First-principles data

Task: estimate the r2SCAN result for V₄SiSb₂ (#140).
Answer: largest local moment 1.49 μB, magnetic polarization J 0.00 T, modulus of the electron spin polarization P(E_F) 0.0 % and energetic preference for ferromagnetism over the lowest-lying alternative ordering -89 meV per magnetic atom

Measurements on Cu2MnAl (Fm-3m) find an ordered moment of 3.7 μB (for Mn, 77 K, neutron diffraction) and a saturation magnetisation of 0.912 T (0 K).
Q: What does r2SCAN give for L21 Cu₂MnAl?
A: The largest local moment is 3.73 μB, the magnetic polarization J is 0.86 T, the modulus of the electron spin polarization P(E_F) is 9 % and the energetic preference for ferromagnetism over the lowest-lying alternative ordering is 96 meV per magnetic atom.

Task: estimate the r2SCAN result for ThMn₂Fe₃ (#183).
Answer: largest local moment 3.24 μB, magnetic polarization J 0.00 T, modulus of the electron spin polarization P(E_F) 0.0 % and energetic preference for ferromagnetism over the lowest-lying alternative ordering -34 meV per magnetic atom

Task: estimate the r2SCAN result for Na₃Cr₄O₈ (#166) (remark: the magnetic order is undecided).
Answer: largest local moment 2.38 μB, magnetic polarization J 0.36 T, modulus of the electron spin polarization P(E_F) 100 % and energetic preference for ferromagnetism over the lowest-lying alternative ordering -5 meV per magnetic atom

Q: What does r2SCAN give for BaMnBeP2 (P42/mmc)?
A: The largest local moment is 3.49 μB, the magnetic polarization J is 0.00 T and the energetic preference for ferromagnetism over the lowest-lying alternative ordering is -382 meV per magnetic atom.

Q: What does r²SCAN+U give for johannsenite (CaMnSi₂O₆)?
A: The largest local moment is 4.22 μB, the magnetic polarization J is 0.00 T and the energetic preference for ferromagnetism over the lowest-lying alternative ordering is -8 meV per magnetic atom.

Q: What does r2SCAN give for FeW4N6 (P-3m1) (remark: the magnetic order is undecided)?
A: The largest local moment is 3.25 μB, the magnetic polarization J is 0.00 T and the modulus of the electron spin polarization P(E_F) is 0.0 %.

Q: What does PBE give for NpCuPO (#129)?
A: The largest local moment is 2.78 μB, the magnetic polarization J is 0.62 T, the modulus of the electron spin polarization P(E_F) is 93 % and the energetic preference for ferromagnetism over the lowest-lying alternative ordering is 36 meV per magnetic atom.

Task: estimate the PBE result for Fe₅Sb₄ (#194).
Answer: largest local moment 1.96 μB, magnetic polarization J 0.23 T, modulus of the electron spin polarization P(E_F) 52 % and energetic preference for ferromagnetism over the lowest-lying alternative ordering -16 meV per magnetic atom

Q: What does r²SCAN+rVV10 give for Sr₂MnO₃F (#129)?
A: The largest local moment is 3.04 μB, the magnetic polarization J is 0.00 T and the energetic preference for ferromagnetism over the lowest-lying alternative ordering is -25.1 meV per magnetic atom.

Task: estimate the r2SCAN result for CuTiSnS₄ (#74).
Answer: largest local moment 0.39 μB, magnetic polarization J 0.00 T, modulus of the electron spin polarization P(E_F) 0.0 % and energetic preference for ferromagnetism over the lowest-lying alternative ordering -5 meV per magnetic atom

Task: estimate the r2SCAN result for Eu₃(BO₃)₂ (#166).
Answer: largest local moment 6.79 μB, magnetic polarization J 1.62 T, modulus of the electron spin polarization P(E_F) 93 % and energetic preference for ferromagnetism over the lowest-lying alternative ordering 11 meV per magnetic atom